Simulation summary

| formula | symmetry | case | method | remark | result | measured |
|---|---|---|---|---|---|---|
| Bi2La4AsSe | P2/m, monoclinic | - | r2SCAN+rVV10 | - | occupied Se 4p band center relative to the Fermi level -4.22 eV | - |
| chalcopyrite lithium gallium ditelluride | - | - | r2SCAN+rVV10 | - | one-dimensional rms displacement of Li atoms at 298 K 0.168 Å; one-dimensional rms displacement of Ga atoms at 298 K 0.127 Å; one-dimensional rms displacement of Te atoms at 298 K 0.129 Å | - |
| Pb3F4Br2 | P-3m1, trigonal | - | SevenNet-l3i5 (machine-learned potential) | - | lowest zone-center optical phonon frequency (negative if imaginary) 23.70 cm^-1 | - |
| Mg6Ag5Bi | Immm | - | DFT-r2SCAN | - | hyperbolic bandwidth 0.00 eV; absorptive part ε2 of the interband dielectric function averaged from 800 to 2500 nm 58 | - |
| calcium dicarbide | I4/mmm, tetragonal | under biaxial strain of +4.5% in the (001) plane, other dimensions fixed | DFT-PBEsol | - | mean nearest-neighbour (NN) spacing 1.689 Å; minimum distance from C to its nearest neighbors 1.263 Å; largest C–ligand distance in the first coordination shell 1.263 Å | - |
| GaAu8Ag4 | Pmm2, orthorhombic | - | DFT-r2SCAN | - | ⟨V_Bader⟩(Ag) 16.6 Å3; ⟨V_Bader⟩(Au) 19.6 Å3; ⟨V_Bader⟩(Ga) 16.4 Å3 | - |
| Sn2Ru3S2 | R-3m, rhombohedral | ruthenium-99 Mössbauer spectra | DFT-r2SCAN | - | δ(Ru) relative to metallic Ru -0.54 mm/s; Mössbauer quadrupole coupling of ruthenium -0.57 mm/s; Vzz(Ru) -7.30 ×10²¹ V/m²; Ru quadrupolar asymmetry parameter ηQ 0.20 | - |
| Ta4VRu3 | P4/mmm | - | DFT-r2SCAN | - | E_f -0.40 eV/atom | - |
| ordered IrGe0.25Si0.75 | Pm, monoclinic | - | DFT-r2SCAN | - | plasma frequency ωp 4.36 eV; vF,rms 4.80 ×10⁵ m/s; ρ·λ 13.6 ×10⁻¹⁶ Ω m²; smallest intraband plasma frequency 2.34 eV; max. plasma freq. 6.26 eV; resistivity × MFP along the best axis 7.66 ×10⁻¹⁶ Ω m² | - |
| CoSn2 deposited on AlAs(110) | - | - | r2SCAN with HSE06 band edges | this method failed its lab check | electron injection barrier 0.80 eV; hole injection barrier 1.20 eV | - |
| Pr3Si2O7Cl3 | P2_1, monoclinic | - | DFT-r2SCAN | - | F_vib(50 K) 67 meV atom⁻¹; F_vib(100 K) 65 meV atom⁻¹; F_vib(200 K) 54 meV atom⁻¹; F_vib(298 K) 34 meV atom⁻¹; F_vib(600 K) -61 meV atom⁻¹; F_vib(1000 K) -242 meV atom⁻¹ | - |
| BaB2Br8 | C2/c, monoclinic | - | r2SCAN+rVV10 | - | shortest B–Br bond length 1.96 Å; shortest Ba–Br bond length 3.25 Å | - |
| Ti2Co2In | Immm | - | DFT-r2SCAN | - | titanium 3d density of states at the Fermi energy per eV per titanium atom 0.96; cobalt 3d density of states at the Fermi energy per eV per cobalt atom 0.42; indium 5s density of states at the Fermi energy per eV per indium atom 0.011; indium 5p density of states at the Fermi energy per eV per indium atom 0.20 | - |
| ordered Hf0.5Zr0.5O2 | Pc, monoclinic | magnesium-silicon pair (MgHf–SiHf), alloy with ordered site occupancy | DFT-HSE06 | the host may rearrange around Mg_Hf–Si_Hf(0) | metastable acceptor level (−/0) above Ev 1.94 eV; metastable acceptor level (−/0) below Ec 3.64 eV | - |
| HgPt4Ac | F-43m, cubic | (110) facet | DFT-r2SCAN | - | surface formation energy 1.24 J/m2 | - |
| Pt3La2Si | Pmm2, orthorhombic | - | DFT-r2SCAN | - | volume 22.4 Å3/atom | - |
| PdAg2O3 | Cm, monoclinic | (100) facet | DFT-r2SCAN | may be polar | surface formation energy 0.78 J/m2 | - |
| Bi2Te2Se | P2_1/m, monoclinic | - | r2SCAN+rVV10 | - | stiffness coefficient c44 14.8 GPa; stiffness coefficient c55 8.0 GPa; stiffness coefficient c66 13.3 GPa; stiffness coefficient c15 -9.1 GPa; stiffness coefficient c25 -0.1 GPa; stiffness coefficient c35 4.8 GPa | - |
| Rb2K2HgAs2 | R-3m | - | r2SCAN+rVV10 | - | effective mass of electrons in the (001) plane 0.32 m₀; electron m* (∥ c) 0.22 m₀ | - |
| MnAcCsS4 | P2_1/m, monoclinic | - | r2SCAN+rVV10 | - | average electron effective mass 19.00 m₀ | - |
| Ca2BaSbP | P4mm, tetragonal | - | r2SCAN+rVV10 | - | effective mass of electrons in the (001) plane 0.40 m₀; electron m* (∥ c) 1.5 m₀ | - |
| In2SiTe6 | C2/c, monoclinic | - | r2SCAN+rVV10 | - | B/G 1.56; P-wave velocity VP 2.46 km/s; transverse wave speed cT 1.44 km/s; average sound speed v_avg 1.60 km/s; Debye temperature (ΘD) 142 K; theoretical minimum κL 0.27 W/m·K | - |
| ordered AlAs0.5Sb0.5 | P3m1, trigonal | - | DFT-r2SCAN | - | calculated minimum vertical band gap 0.751 eV | - |
| V2InCs2F7 | I4/mmm, tetragonal | - | r2SCAN+U | - | effective mass of electrons in the (001) plane 0.48 m₀ | - |
| Cd2Au2YMg | P-3m1, trigonal | (0001) in-plane biaxial strain of +0.5% | DFT-PBEsol | - | calculated band gap 0.00 eV | - |
| Ba3TeO4Cl2 | Amm2, orthorhombic | - | DFT-r2SCAN | - | n(Ba 5p) per atom summed over filled states 5.9; barium 5p band centre (filled states only, valence band top at zero) -10.96 eV; n(Te 5s) per atom summed over filled states 1.3; tellurium 5s band centre (filled states only, valence band top at zero) -8.06 eV; n(Te 5p) per atom summed over filled states 2.0; tellurium 5p band centre (filled states only, valence band top at zero) -3.71 eV | - |
| L12 Ni3Mn | Pm-3m, cubic | - | DFT (LDA) | - | DOS within ~0.4 eV of EF 1.188 states/eV per atom; spin polarisation near the Fermi level 31.46 %; highest spin moment of any atom 2.783 Bohr magnetons; magnetocrystalline anisotropy energy (MAE, easy axis positive) 0.000 meV atom⁻¹; MAE density (easy axis if positive) 0.000 MJ/m³; orbital part of the moment on the most strongly magnetic element 0.034 Bohr magnetons | ordered moment 3.5 μB (for Mn, neutron diffraction), magnetic anisotropy constant 0.03 MJ/m³ (L1_2) |
| InCuSr2 | Amm2, orthorhombic | - | DFT-r2SCAN | - | real part of the dielectric constant at a wavelength of 633 nm -5.5; imaginary permittivity ε″ at 633 nm 7.0 | - |
| foordite (tin niobate) | - | fluorine at the oxygen position (FO), frac. coords [0.14, 0.46, 0.93], Wyckoff symbol 8f | r2SCAN with HSE06 band edges | further charges may be stable | donor level (0/+) above Ev 2.03 eV | - |
| RbKS | Pnma | (110) surface, 10.6 Å film | DFT-PBEsol | - | surface electron affinity χ 1.34 eV | - |
| tetragonal AlInP2(100) [zincblende (110)] on tetragonal Ga2AsP(112) [zincblende (110)], fit 4 | - | - | DFT-HSE06 | not checked against measurements | band offset VBM(AlInP2) − VBM(Ga2AsP) -0.38 eV; band offset CBM(AlInP2) − CBM(Ga2AsP) 0.04 eV | - |
| Na3Sc2B3O9 | R-3c, rhombohedral | - | DFT-r2SCAN | - | absolute value of eQV_zz/h at the scandium nucleus 6.52 MHz; highest nuclear quadrupole resonance frequency of scandium 1.40 MHz; Vzz(B) 2.64 ×10²¹ V/m²; B quadrupolar asymmetry parameter ηQ 0.07; absolute value of eQV_zz/h at the boron nucleus 2.59 MHz; highest nuclear quadrupole resonance frequency of boron 1.29 MHz | - |